1. Rb4Ag2SbAs [Amm2]: r²SCAN+rVV10 average Rb Bader charge 0.72 e, average Ag Bader charge -0.30 e, average Sb Bader charge -1.10 e, average As Bader charge -1.19 e
2. 2L-Nb$_2$CSe$_2$: r²SCAN+rVV10 out-of-plane interlayer force constant per unit area 62.3 GPa/nm, shear stiffness 14.5 GPa/nm, interlayer distance between facing atomic planes 3.23 Å
3. Al$_3$Ga$_3$S$_3$Se$_2$Te [P31m], +2% equibiaxial strain in (0001), other strain components zero: rVV10 lowest optical phonon frequency at Γ (imaginary shown as negative) 67.81 cm^-1
4. ordered Cd$_{0.5}$Zn$_{0.5}$O [P3m1]: r²SCAN rms displacement of Cd along c at 298 K 0.107 Å, rms displacement of Cd perpendicular to c at 298 K 0.114 Å, rms displacement of Zn along c at 298 K 0.095 Å, rms displacement of Zn perpendicular to c at 298 K 0.098 Å, rms displacement of O along c at 298 K 0.098 Å, rms displacement of O perpendicular to c at 298 K 0.104 Å
5. AgAlS$_4$Zn$_2$ [I-42m], N atom occupying a S lattice site: HSE06 (remark: further charges may be stable) (+1/0) defect level above the top of the valence band 0.42 eV, (+1/0) defect level below the bottom of the conduction band 2.67 eV, (0/-1) defect level above the top of the valence band 0.66 eV, (0/-1) defect level below the bottom of the conduction band 2.43 eV
6. Ca$_2$OSc$_2$Si$_2$ [I4/mmm], at a temperature of 300 K: r²SCAN (remark: metallic, and in good metals electrons carry most of the heat; the lattice part leaves out scattering by electrons, so may be too high) κ$_{lat}$ (a axis) 10 W m⁻¹ K⁻¹, lattice thermal conductivity along the b axis 10 W m⁻¹ K⁻¹, κ$_{ph}$ ∥ c 4.1 W m⁻¹ K⁻¹
7. Nb4Pt [Fmmm]: r²SCAN+D3(BJ)+SOC N(E) within ~0.4 eV of E$_F$ 0.966 states/eV per atom
8. Mg$_2$Si [Pnma], (001) surface, 12.0 Å thick film: r²SCAN N(E) within ~0.2 eV of E$_F$ 0.153 states/eV per atom
9. Bi$_2$F$_8$Fe [C2/m], +1.5% equibiaxial strain in (001), other strain components zero: r²SCAN0 magnetization M 0.36 μB/atom
10. MoO$_5$P [Pnma]: r²SCAN+U cell volume per atom 12.8 Å3/atom; vs experiment: MoO5P (Cc): volume = 12.23 Å³/atom (300 K, diffraction)
11. CuZn3Ga [Cmcm], (010) surface, 5.7 Å film: GGA-PBEsol surface energy 1.07 J/m²
12. triclinic Na₄CoO₄ [P1̄]: r²SCAN+U and HSE06 strongest IR peak position 596 cm^-1, IR intensity of the most intense mode 568 km/mol, IR intensity summed over all modes 2976 km/mol, highest infrared-active longitudinal optical mode frequency 723 cm^-1
13. B-O$_5$V$_2$, +4.5% (010) biaxial strain: GGA-PBEsol (remark: without LO-TO splitting) highest phonon wavenumber at q = 0 (without LO–TO splitting) 931 cm^-1; vs experiment: unstrained O5V2 (layered O5V2 (PDF 41-1426), Pmmn): highest zone-centre phonon = 996 cm⁻¹ (powder, operando Raman spectroscopy)
14. ScZr8Nb7C16 [P-1]: GGA-PBEsol cell volume per atom 11.8 Å3/atom
15. MnC5O5I [Cmcm]: r²SCAN+U+rVV10 shifted to the HSE06 gap n(0) 1.87, optical permittivity ε$_{opt}$ 3.49, index of refraction at 589 nm 1.92, Δn (long-wavelength limit) 0.078, birefringence Δn at 589 nm 0.100, V$_d$ 21
16. B$_4$Mn$_2$Nb [Immm]: r²SCAN N(E$_F$) 0.25 per eV per atom
17. AlMgPd$_4$Sc$_2$ [P4/mmm], (101) surface, terminated by 2 Sc, with 2 Pd beneath: r²SCAN work function Φ 2.76 eV
18. InS$_8$Zr$_4$ [F-43m]: r²SCAN N(E$_F$) 0.29 per eV per atom
19. AuMo$_4$Ta$_5$ [P4/mmm]: r²SCAN heat of formation -0.15 eV/atom
20. NbPd2Pt9 [P4/mmm]: r²SCAN mean interband ε″ (800–2500 nm) 78
21. Au$_4$Ba$_8$Rh [R-3m]: r²SCAN cell volume per atom 43.5 Å3/atom
22. Fm-3m Ag(110) on F-43m CdSe(110), fit 3: r²SCAN+rVV10 with HSE06 band edges (remark: this method failed a lab check: a barrier's change between two metals on one substrate) electron barrier height 0.151 eV, hole barrier height 1.24 eV; vs experiment: Ag on CdSe: Schottky barrier for electrons = 0.43 eV (vacuum-cleaved, photoresponse)
23. Mo$_3$Ta$_4$ [P6/mmm]: SevenNet-l3i5 (machine-learned potential) bulk modulus B$_0$ 230 GPa
24. NiFeSe4 [P21/c], at 300 K: r²SCAN 50% thermal conductivity accumulation frequency 91 cm^-1, 90% thermal conductivity accumulation frequency 161 cm^-1
25. Au$_2$F$_8$Sr [I422], holes: HSE06 with spin–orbit coupling (remark: The holes are so heavy that they may hop rather than move in bands, which the calculation assumes) maximum PF/τ at 300 K 21 ×10¹⁰ W/(m K² s), maximum PF/τ at 600 K 27 ×10¹⁰ W/(m K² s), maximum PF/τ at 900 K 25 ×10¹⁰ W/(m K² s)
26. Fr2SbI5 [I4mm]: r²SCAN+rVV10 ΔE$_{hull}$ 47 meV per atom, crystal density 5.00 g cm⁻³, formation energy E$_f$ calculated with spin–orbit coupling (SOC) -1.051 eV/atom
27. HfN$_2$Ti$_2$ [Immm]: HSE06 computed E$_g$ 0.00 eV
28. C$_3$CrMoW [P3m1]: MACE-MPA-0 (machine-learned potential) elastic modulus C$_{44}$ 116.4 GPa, Hill-averaged Poisson ratio 0.304, longitudinal acoustic velocity (polycrystalline average) 7.274 km/s, transverse elastic wave velocity in the polycrystal 3.860 km/s, θ$_D$ from elastic constants 601.2 K
29. YNiAg [Cmcm]: r²SCAN cell volume per atom 19.0 Å3/atom
30. BaRh2Sn2 [P4/nmm]: r²SCAN cell volume per atom 23.3 Å3/atom
31. As$_2$AuCdLa [P3m1]: LDA heat of formation -0.70 eV/atom
32. AsS [Fm-3m]: PBEsol+D3 (remark: doubtful: it includes the strain energy of another functional's geometry) energy per atom referenced to the C2/c structure 189.5 meV per atom